HSE06 predicts that a (011)-oriented wolframite-type O4ScTa surface (P2/c) (top layer O, then Sc, from the bulk band edges) has a surface ionisation energy of 7.14 eV.
HSE06 gives orthorhombic AsPRh3 (I212121) (+2.4% isotropic strain within the (100) plane) a lowest ω_opt(Γ) (< 0 if imaginary) of -62.57 cm-1.
r²SCAN predicts that tetragonal GeIrSc (P4/nmm) has a PDOS(EF) of scandium 3d orbitals per eV per atom of Sc of 0.49, a PDOS(EF) of iridium 5d orbitals per eV per atom of Ir of 0.15, a PDOS(EF) of germanium 4s orbitals per eV per atom of Ge of 0.004 and a PDOS(EF) of germanium 4p orbitals per eV per atom of Ge of 0.19.
r²SCAN+rVV10 gives SnAs2Se4 (R-3m) an exfoliation energy normalised by in-plane area of 20.6 meV/Å^2, a per-atom exfoliation energy of 38 meV atom⁻¹ and a depth of the monolayer valence band maximum below the vacuum level of 5.29 eV.
GGA-PBEsol predicts that tetragonal AgCdNaSiTe4 (I-4) has a lowest ω_opt(Γ) (< 0 if imaginary) of 10.20 cm-1.
SCAN predicts that tetragonal ordered YTa0.5Nb0.5Sn (P-4m2) has an average volume per atom of 23.6 Å^3/atom.
r²SCAN+rVV10 predicts that P63/mmc Cr2AlC(10-10) on Im-3m Nb(110) has an ideal work of separation of 3.40 J/m², a shortest interatomic distance across the interface of 2.22 angstrom and a work function of Cr2AlC minus that of Nb of -0.25 eV.
r²SCAN gives LiMnO2 (Pmmn) a Néel transition temperature of 220 K, a T_MFA of 436 K, a Weiss temperature of -478 K and an energy width of the spin-wave spectrum of 62 meV. When it is measured, the Néel temperature is 261.5 K (by neutron diffraction, on a powder).